Task: estimate the DFT (r2SCAN) result for Pd2CuAl3 (P-3m1, no. 164).
Answer: average volume per atom 13.8 Å^3/atom

Q: What does DFT (r2SCAN) give for PaCo12B6 (R-3m)?
A: The average volume per atom is 9.7 Å^3/atom.

Q: What does PET-OMat-S (machine-learned potential) give for InCuPbS3 (Ama2, no. 40)?
A: The average volume per atom is 21.4 Å^3/atom.

Task: estimate the DFT (PBEsol) result for FeNi2Au (R-3m) (-0.75% biaxial strain in the (0001) plane).
Answer: average volume per atom 12.5 Å^3/atom

Task: estimate the DFT (r2SCAN) result for ZrTe2O8 (C2/c, no. 15).
Answer: average volume per atom 12.5 Å^3/atom

Q: What does DFT (r2SCAN) give for CaBi6O4(AsO4)4 (P-1)?
A: The average volume per atom is 14.4 Å^3/atom.

Task: estimate the DFT (r2SCAN) result for Hf3SnO8 (I-42m, no. 121).
Answer: average volume per atom 11.2 Å^3/atom

Task: estimate the DFT (r2SCAN) result for PrCu2Si2 (I4/mmm, no. 139).
Answer: average volume per atom 16.6 Å^3/atom

Q: What does PET-OMat-S (machine-learned potential) give for IrCu (Pmmn, no. 59)?
A: The average volume per atom is 13.5 Å^3/atom.

Task: estimate the DFT (r2SCAN) result for FeNiAs (P4/nmm, no. 129).
Answer: average volume per atom 12.9 Å^3/atom

Q: What does r2SCAN+rVV10 give for C8H10N6O5 (P2_1, no. 4)?
A: The average volume per atom is 9.5 Å^3/atom.

Q: What does DFT (r2SCAN) give for CuCoCr4S8 (F-43m, no. 216)?
A: The average volume per atom is 17.1 Å^3/atom.

Q: What does MACE-MPA-0 (machine-learned potential) give for LiC (Immm, no. 71)?
A: The average volume per atom is 11.7 Å^3/atom.
Experiment gives it a volume of 11.99 Å³/atom (diffraction).

Task: estimate the DFT (r2SCAN) result for Cu2CdPbO2Te2 (Fmm2, no. 42) (at 2 GPa).
Answer: average volume per atom 20.5 Å^3/atom

Q: What does r2SCAN+U give for NiPdO3 (R-3)?
A: The average volume per atom is 10.3 Å^3/atom.

Task: estimate the DFT (r2SCAN) result for Mg3NiO4 (Pm-3m, no. 221).
Answer: average volume per atom 9.2 Å^3/atom

Task: estimate the DFT (PBEsol) result for TaCo4Ge5 (P4/mmm, no. 123).
Answer: average volume per atom 12.8 Å^3/atom

Task: estimate the DFT (PBEsol) result for Te2SeSO8 (Cm, no. 8) (-0.5% uniaxial strain along [010]).
Answer: average volume per atom 15.0 Å^3/atom

Q: What does PET-OMAD-S (machine-learned potential) give for Na5AgAs2S8 (Pm)?
A: The average volume per atom is 25.4 Å^3/atom.

Task: estimate the DFT (r2SCAN) result for Hf6Cr5Si7 (Pnma, no. 62).
Answer: average volume per atom 15.4 Å^3/atom

Task: estimate the DFT (PBEsol) result for Ti2NbWN2 (P4mm, no. 99).
Answer: average volume per atom 12.1 Å^3/atom

Task: estimate the DFT (r2SCAN) result for Pd3Se4 (C2/m, no. 12).
Answer: average volume per atom 19.7 Å^3/atom

Task: estimate the PET-OMat-S (machine-learned potential) result for Cd5Sn3Se8 (R-3m) (-1.5% biaxial strain in the (0001) plane).
Answer: average volume per atom 24.9 Å^3/atom

Task: estimate the DFT (r2SCAN) result for PdAu2Zn2 (R-3m, no. 166).
Answer: average volume per atom 15.5 Å^3/atom

Q: What does DFT (r2SCAN) give for Ca2Rh2ZnSn3 (Cm, no. 8)?
A: The average volume per atom is 21.4 Å^3/atom.

Q: What does DFT (PBEsol) give for KNaLi2S2 (P4mm)?
A: The average volume per atom is 19.3 Å^3/atom.

Task: estimate the DFT (r2SCAN) result for Pd2Zn6Al (C2/m, no. 12).
Answer: average volume per atom 14.5 Å^3/atom

Task: estimate the DFT (r2SCAN) result for Mg6HfN2 (P-3m1, no. 164).
Answer: average volume per atom 17.4 Å^3/atom

Q: What does r2SCAN+rVV10 give for C20H10Cl2N2 (C2/c, no. 15)?
A: The average volume per atom is 10.6 Å^3/atom.

Q: What does mBEEF give for BaCaMg4Au6 (I4/mmm, no. 139)?
A: The average volume per atom is 20.3 Å^3/atom.

Q: What does DFT (r2SCAN) give for LiAgCu2O2 (Ibam, no. 72)?
A: The average volume per atom is 12.1 Å^3/atom.

Task: estimate the DFT (r2SCAN) result for cubic zirconium(IV) pyrophosphate (Pa-3, no. 205).
Answer: average volume per atom 15.2 Å^3/atom
When it is measured, the volume is 14.02 Å³/atom (diffraction).